First-principles data

Q: What does PBEsol give for a film with its surfaces parallel to the (100) planes of GeSiW (thickness ~8 Å, V replacing the outermost Ge atoms)?
A: The mean nearest-neighbour distance is 2.572 Å, the geometric thickness (center to center of the outermost atoms) is 6.540 Å and the distance from a substituted site to the nearest host atom in the film is 2.598 Å.

Task: estimate the LDA result for beryllium in P63/mmc.
Answer: bulk resistivity × MFP, c direction 25.66 10⁻¹⁶ Ω m²

Q: What does HSEsol give for defect chalcopyrite cadmium indium telluride in I-4?
A: The E_f is -0.47 eV atom⁻¹.

Task: estimate the r2SCAN+rVV10 result for SrAu4Zn intermetallic in P-6m2.
Answer: mean atomic volume 20.5 Å³ per atom

Task: estimate the r2SCAN result for niobium zirconium nitride (NbZrN2) in P-6m2.
Answer: mean atomic volume 11.3 Å³ per atom

Q: What does PBE give for BAl2P2As in I-4m2?
A: The E_f is -0.25 eV atom⁻¹.

Task: estimate the r2SCAN+rVV10 result for barium beryllium chloride (BaBe2Cl6) in P1.
Answer: E_f -2.12 eV atom⁻¹

Q: What does GFN1-xTB (tight binding) give for α-Ti in P63/mmc?
A: The mean atomic volume is 18.2 Å³ per atom.
Experimentally, it has a volume of 17.66 Å³/atom (diffraction).

Q: What does r2SCAN+rVV10 give for sodium lutetium oxide (NaLuO2) in R-3m?
A: The E_f is -3.11 eV atom⁻¹.

Q: What does r2SCAN give for AgBiP2S6 in P21?
A: The mean atomic volume is 22.5 Å³ per atom.
Experiment gives AgBiP2S6 (P-1) a volume of 21.67 Å³/atom (293 K, diffraction).

Task: estimate the PET-OMat-S (machine-learned potential) result for PbRu2SnO6 in P4/mmm.
Answer: lowest zone-centre optic mode frequency (negative when imaginary) -151.7 1/cm

Task: estimate the PBEsol result for Pd6CdPb intermetallic in Fm-3m.
Answer: crystal density 12.46 g/cm³ and density of states at the Fermi energy 0.90 per eV per atom

Q: What does r2SCAN+rVV10 give for ilmenite-type magnesium metastannate?
A: The E_f is -2.38 eV atom⁻¹.

Task: estimate the r2SCAN result for titanium aluminum carbide (TiAl4C4) in I4/m.
Answer: largest local moment 0.29 μB, magnetic polarization J 0.00 T, spin polarization ratio at the Fermi energy (absolute value) 0.0 % and min(E_non-FM) − EFM -16 meV per magnetic atom

Task: estimate the r2SCAN result for rock-salt barium telluride in Fm-3m ((001) biaxial strain, ε = -2%) (remark: doubtful).
Answer: me* 0.37 m_0

Task: estimate the PBE result for ordered Sn0.5Si0.5O2 in C2221 (under uniaxial strain of +0.8% in the [100] direction).
Answer: static dielectric constant κ 5.3